## Ag4SrBa3Se6 [Cm]
OFR2 results
V/N: 26.8 Å³/atom

## SmRbTe2 [R-3m]
r2SCAN+rVV10 results
isochoric specific heat capacity (298 K): 0.200 J g⁻¹ K⁻¹

## Zn2P2O7 [P21/c]
MACE-MPA-0 (machine-learned potential) results
V/N: 11.4 Å³/atom
measured: Zn2P2O7 (C2/c): volume = 10.96 Å³/atom (diffraction)

## BiSrSeS [R3m]
HSE06 results
DOS within ~0.2 eV of EF: 0.405 states/eV per atom
average Fermi velocity: 4.947 10⁵ m/s

## WCoAs2 [P6_3/mmc]
rSCAN results
DOS within ~0.2 eV of EF: 0.501 states/eV per atom

## HfScB4 [P6/mmm]
PBEsol + SOC results
room-temperature resistivity: 6.9 micro-ohm cm

## α-Zn2SiO4(21-31)/hexagonal CdSe(10-10) stack
r2SCAN+rVV10 results
work per unit area to separate the interface into two free surfaces: 0.821 J m-2
minimum distance across the interface d_min: 2.11 angstrom
interface dipole: 0.343 eV

## Sr4Ca4Mn7TiO24 [Cm]
r2SCAN+U results
number of 3d electrons per manganese atom in filled states: 4.8
barycentre of the filled part of the Mn 3d band referenced to the valence band edge Ev: -4.20 eV
number of 3d electrons per titanium atom in filled states: 2.0
barycentre of the filled part of the Ti 3d band referenced to the valence band edge Ev: -3.53 eV
number of 2p electrons per oxygen atom in filled states: 5.1
barycentre of the filled part of the O 2p band referenced to the valence band edge Ev: -2.44 eV

## RhCo2ScB [P4/mmm]
r²SCAN results
width of the hyperbolic region: 0.00 eV
average imaginary part of the interband relative permittivity (800–2500 nm): 28

## Rb2BO3 [P63/mmc]
HSE06 results
maximum absolute site-projected moment within O spheres: 0.23 μ_B

## VZr11O24 [Pmm2]
r2SCAN+U and HSE06 results
ε(0): 52.8

## Hf2GaAl [P21/m]
r²SCAN results
number of 5d electrons per hafnium atom in filled states: 3.1
centroid of the occupied Hf 5d PDOS (EF = 0): -1.80 eV
number of 4s electrons per gallium atom in filled states: 1.0
centroid of the occupied Ga 4s PDOS (EF = 0): -7.11 eV
number of 4p electrons per gallium atom in filled states: 2.4
centroid of the occupied Ga 4p PDOS (EF = 0): -3.05 eV

## Zn6Cu5Pt [Cmmm]
r²SCAN results
Cu–Zn nearest-neighbor distance: 2.52 angstrom
Pt–Zn nearest-neighbor distance: 2.61 angstrom

## BiAgF4 [I4_1/amd], +2.4% biaxial strain parallel to (001), zero out-of-plane strain
r²SCAN results
lowest zone-center optical phonon frequency (negative if imaginary): -48.01 cm-1

## orthorhombic ZnGeN2(100) grown on hexagonal BN(0001)
r2SCAN+rVV10 with HSE06 band edges results
valence band offset of ZnGeN2 with respect to BN: 0.12 eV
conduction band offset of ZnGeN2 with respect to BN: -2.13 eV

## B82-AlZr2
r²SCAN results
CIE L*: 77
a* coordinate in CIELAB color space: 2
yellowness (b*): -2
metric chroma C*ab: 2

## Hg2BiKF8 [Pmmm]
r²SCAN results
mean K Bader volume: 17.0 Å^3
mean Bi Bader volume: 16.6 Å^3
mean Hg Bader volume: 18.1 Å^3
mean F Bader volume: 13.9 Å^3

## SbOF3 [Cmcm]
r2SCAN+rVV10 results
number of 5s electrons per antimony atom in filled states: 0.6
barycentre of the filled part of the Sb 5s band referenced to the valence band edge Ev: -8.69 eV
number of 5p electrons per antimony atom in filled states: 0.9
barycentre of the filled part of the Sb 5p band referenced to the valence band edge Ev: -5.18 eV
number of 2p electrons per oxygen atom in filled states: 5.2
barycentre of the filled part of the O 2p band referenced to the valence band edge Ev: -1.74 eV

## PdNb2Se4S2 [C2/m]
r2SCAN+rVV10 results
ωp: 1.91 eV
root-mean-square Fermi velocity: 4.02 ×10⁵ m/s
ρλ: 58.8 ×10⁻¹⁶ Ω m²
lowest plasma frequency ωp: 0.37 eV
maximum plasma frequency: 3.06 eV
resistivity–mean free path product along the best axis: 23.9 ×10⁻¹⁶ Ω m²

## Co2AsO5H [Pnnm]
r2SCAN+U results
density of states effective mass for electrons: 0.45 mₑ
conduction band effective density of states Nc at room temperature: 7.5e+18 cm^-3
energy offset of the next same-spin conduction band: 0.54 eV
mh: 2.9 mₑ
density of states effective mass of holes: 4.2 mₑ
Nv at room temperature: 2.1e+20 cm^-3

## ScZrPdCu [F-43m]
r²SCAN results
σ_abs/V for a small spherical nanoparticle in water at λ = 400–700 nm: 25 μm²/μm³
σ_abs/V for a small spherical nanoparticle in water at λ = 700–1350 nm: 7.1 μm²/μm³

## TaVC2 [R-3m], lattice fixed to that of HfTaC2
PBEsol results
ab-plane ρ × λ: 9.057 10⁻¹⁶ Ω m²
c-axis resistivity–mean free path product: 14.48 10⁻¹⁶ Ω m²

## wurtzite GaN [P63mc], S on N's site next to Zn on Ga's site
HSE06 results
total magnetisation (charge state 0): 0 μ_B

## inverse spinel SnZn2O4 [Imma], Al on the Sn site, at the allowed chemical potentials that minimize its formation energy
r2SCAN with HSE06 band edges results
remark: further charges may be stable
E_f(q = -1, EF = E_VBM): 2.53 eV

## PdNi2Hf2 [P4/mbm]
r²SCAN results
shear modulus G: 63 GPa
modulus of elasticity: 169 GPa

## Ag2SbBS4 [Pmn21], neutral S vacancy (site 1 of 3), 32-atom cell
r²SCAN results
calculated largest spacing between adjacent energy levels near the Fermi level: 1.063 eV
calculated HOMO-LUMO gap: 1.063 eV

## HgBa2Se3 [Pnma]
HSE06 results
NMOS DIBL: 59 mV/V
μn along the channel: 95.4 cm² V⁻¹ s⁻¹
channel electron scattering rate Γ_POP due to polar optical phonons: 103.2 per ps
n-FET subthreshold swing: 70 mV per decade

## HgIrGd2 [P4/mmm]
r2SCAN+rVV10 results
V/N: 22.9 Å³/atom

## cubic ZnAl2O4(100) grown on cubic ZnGa2O4(100), coincidence cell 2
r2SCAN+rVV10 with HSE06 band edges results
valence band offset of ZnAl2O4 with respect to ZnGa2O4: 0.216 eV
conduction band offset of ZnAl2O4 with respect to ZnGa2O4: 1.84 eV

## AgCs2SbBr6 double perovskite [Fm-3m]
r2SCAN+rVV10 results
Ag–Br nearest-neighbor distance: 2.78 angstrom
Sb–Br nearest-neighbor distance: 2.79 angstrom
Cs–Br nearest-neighbor distance: 3.94 angstrom

## Y2Ni9In [Cmmm]
r²SCAN results
heat of formation: -0.28 eV/atom

## La4Ca2Sb3N2 [I4/mmm]
r2SCAN+rVV10 results
σ_abs/V for a small spherical nanoparticle in water at λ = 400–700 nm: 7.1 μm²/μm³
σ_abs/V for a small spherical nanoparticle in water at λ = 700–1350 nm: 2.7 μm²/μm³